Simulation summary

HSE06 gives SrAg2S2 (I41/amd) (+2% uniaxial strain along [110], other dimensions held) a lowest Γ-point phonon frequency excluding acoustic modes (imaginary reported as negative) of 23.27 cm⁻¹.
r2SCAN gives ordered In0.4Ga0.2Al0.4N (R3m, No. 160) (+2% uniaxial strain along [1-100], other dimensions held) a lowest Γ-point phonon frequency excluding acoustic modes (imaginary reported as negative) of 63.86 cm⁻¹.
PBEsol predicts that PbZr3 (Cmcm, No. 63) has a lowest Γ-point phonon frequency excluding acoustic modes (imaginary reported as negative) of 71.54 cm⁻¹.
MACE-MPA-0 (machine-learned potential) predicts that CsGeO (I4/mmm, No. 139) (remark: doubtful: it relaxed to a cell whose proportions differ from the given one's by over 8%) has a lowest Γ-point phonon frequency excluding acoustic modes (imaginary reported as negative) of -67.27 cm⁻¹.
HSE06 gives Cu2MgTa (Pmmm, No. 47) a lowest Γ-point phonon frequency excluding acoustic modes (imaginary reported as negative) of 136.5 cm⁻¹.
PBEsol gives LaY3 (P-6m2, No. 187) a lowest Γ-point phonon frequency excluding acoustic modes (imaginary reported as negative) of 46.81 cm⁻¹.
r2SCAN predicts that Co2FeNi2Pt5 (P4/mmm, No. 123) has a lowest Γ-point phonon frequency excluding acoustic modes (imaginary reported as negative) of 45.71 cm⁻¹.
PBEsol gives As2Ca2Sr (P-3m1, No. 164) a lowest Γ-point phonon frequency excluding acoustic modes (imaginary reported as negative) of 96.76 cm⁻¹, an average ε∞ of 7.498 and an orientationally averaged refractive index in the long-wavelength limit of 2.738.
PBEsol gives tetragonal zircon BiO4V (+3% uniaxial strain along [001]) a lowest Γ-point phonon frequency excluding acoustic modes (imaginary reported as negative) of 53.41 cm⁻¹, a directionally averaged lattice thermal conductivity κL at 300 K of 1.580 W/m-K, a 300 K lattice thermal conductivity (LTC) transverse to the c axis of 1.454 W/m-K, a c-axis κ_lat at 300 K of 1.831 W/m-K and an isotropic average of the lattice thermal conductivity tensor at 300 K in the absence of isotopic disorder of 1.580 W/m-K. As measured, unstrained BiO4V (C2/c) has a thermal conductivity of 1.74 W/(m K) (polycrystal, 96% dense, 295 K, laser flash diffusivity with DSC heat capacity).
SevenNet-l3i5 (machine-learned potential) gives Cu4In3SbSn2 (P3m1, No. 156) a lowest Γ-point phonon frequency excluding acoustic modes (imaginary reported as negative) of 35.03 cm⁻¹.
PBEsol gives S2SeSn3 (Immm, No. 71) (on the lattice of Pb3S2Se) a lowest Γ-point phonon frequency excluding acoustic modes (imaginary reported as negative) of -86.61 cm⁻¹.
PET-MAD-S 1.6+D3(BJ) (machine-learned potential) predicts that Cd3Hg2Te5 (R3m) has a lowest Γ-point phonon frequency excluding acoustic modes (imaginary reported as negative) of 12.73 cm⁻¹, a directionally averaged lattice thermal conductivity κL at 300 K of 1.217 W/m-K, a 300 K lattice thermal conductivity (LTC) transverse to the c axis of 1.306 W/m-K and an isotropic average of the lattice thermal conductivity tensor at 300 K in the absence of isotopic disorder of 1.224 W/m-K.
PBEsol gives Al2Se2Te (Immm) a lowest Γ-point phonon frequency excluding acoustic modes (imaginary reported as negative) of 13.60 cm⁻¹.
r2SCAN gives chalcopyrite AgAlS2 (I-42d) (-1% uniaxial strain along [001]) a lowest Γ-point phonon frequency excluding acoustic modes (imaginary reported as negative) of 36.59 cm⁻¹, an average ε∞ of 5.267, an orientationally averaged refractive index in the long-wavelength limit of 2.295 and a refractive index difference ne − no of -0.084. Experiment gives unstrained AgAlS2 (chalcopyrite, I-42d) a refractive index of 2.3.
PBEsol gives MgS (R3m, No. 160) a lowest Γ-point phonon frequency excluding acoustic modes (imaginary reported as negative) of 34.57 cm⁻¹, a directionally averaged lattice thermal conductivity κL at 300 K of 20.59 W/m-K, a 300 K lattice thermal conductivity (LTC) transverse to the c axis of 21.77 W/m-K, a c-axis κ_lat at 300 K of 18.23 W/m-K and an isotropic average of the lattice thermal conductivity tensor at 300 K in the absence of isotopic disorder of 21.43 W/m-K.
r2SCAN predicts that Al4FeMn3 (P4/mmm, No. 123) has a lowest Γ-point phonon frequency excluding acoustic modes (imaginary reported as negative) of 114.3 cm⁻¹.
r2SCAN gives phenacite-type Ge3N4 (+1.2% shear strain between [1-100] and [11-20]) a lowest Γ-point phonon frequency excluding acoustic modes (imaginary reported as negative) of 112.5 cm⁻¹, an average ε∞ of 4.774 and an orientationally averaged refractive index in the long-wavelength limit of 2.185. When unstrained Ge3N4 (Fd-3m) is measured, the refractive index is 2.4 (Brillouin scattering combined with laser ultrasonics).
r2SCAN predicts that CdZr2 (I4/mmm, No. 139) has a lowest Γ-point phonon frequency excluding acoustic modes (imaginary reported as negative) of 99.88 cm⁻¹, an ab-plane electron-phonon resistivity at 300 K of 39.45 μΩ·cm, a phonon contribution to the c-axis resistivity at 300 K of 46.00 μΩ·cm, a λep of 0.714 and an electron MFP at 300 K of 4.381 nm.
CHGNet 0.3.0 (machine-learned potential) predicts that Pb2MnWO6 (C2/m) has a lowest Γ-point phonon frequency excluding acoustic modes (imaginary reported as negative) of -98.40 cm⁻¹.
r2SCAN gives NaAgCdGeSe4 (I-4) (+0.5% uniaxial strain along [100]) a lowest Γ-point phonon frequency excluding acoustic modes (imaginary reported as negative) of 28.52 cm⁻¹.
r2SCAN+D3(BJ) gives Al2O8PSb (Cmmm, No. 65) a lowest Γ-point phonon frequency excluding acoustic modes (imaginary reported as negative) of 176.9 cm⁻¹, an average ε∞ of 3.519 and an orientationally averaged refractive index in the long-wavelength limit of 1.876.
r2SCAN gives Cd3S2Te (C2, No. 5) a lowest Γ-point phonon frequency excluding acoustic modes (imaginary reported as negative) of 21.96 cm⁻¹.
PET-OMat-S (machine-learned potential) predicts that Ge2HfPt4Y (P-6m2, No. 187) has a lowest Γ-point phonon frequency excluding acoustic modes (imaginary reported as negative) of 59.25 cm⁻¹.
PBEsol predicts that Hf2CrIn (P4/mmm) (+2.4% uniaxial strain along [100]) (remark: doubtful: differences from other cells or methods may come from unequal k-meshes, smearings or other settings) has a lowest Γ-point phonon frequency excluding acoustic modes (imaginary reported as negative) of 84.01 cm⁻¹.
r2SCAN gives Au6CdPd (I4/mmm, No. 139) a lowest Γ-point phonon frequency excluding acoustic modes (imaginary reported as negative) of 50.95 cm⁻¹.
SevenNet-l3i5 (machine-learned potential) predicts that Al4GaSiY2 (Amm2, No. 38) (remark: doubtful: it relaxed to a cell whose proportions differ from the given one's by over 8%) has a lowest Γ-point phonon frequency excluding acoustic modes (imaginary reported as negative) of 102.5 cm⁻¹.
PBEsol gives In2Ru (P4/mmm, No. 123) a lowest Γ-point phonon frequency excluding acoustic modes (imaginary reported as negative) of 94.11 cm⁻¹, an ab-plane electron-phonon resistivity at 300 K of 5.638 μΩ·cm, a phonon contribution to the c-axis resistivity at 300 K of 10.57 μΩ·cm, a λep of 0.219 and an electron MFP at 300 K of 18.33 nm.
r2SCAN predicts that LaNaPbSeTe2 (Cmcm, No. 63) has a lowest Γ-point phonon frequency excluding acoustic modes (imaginary reported as negative) of -43.04 cm⁻¹, an average ε∞ of 9.864 and an orientationally averaged refractive index in the long-wavelength limit of 3.141.
r2SCAN gives O3Rb2Te (P321, No. 150) (-1.5% biaxial strain in the (0001) plane) a lowest Γ-point phonon frequency excluding acoustic modes (imaginary reported as negative) of 62.26 cm⁻¹.
HISS gives AlC2Hf (P4/mmm, No. 123) (+2.4% uniaxial strain along [001]) a lowest Γ-point phonon frequency excluding acoustic modes (imaginary reported as negative) of 188.3 cm⁻¹.
PBEsol gives FePt5 (P-62m, No. 189) a lowest Γ-point phonon frequency excluding acoustic modes (imaginary reported as negative) of 80.51 cm⁻¹.
r2SCAN predicts that GaKS3SeSi (P1, No. 1) has a lowest Γ-point phonon frequency excluding acoustic modes (imaginary reported as negative) of 53.71 cm⁻¹.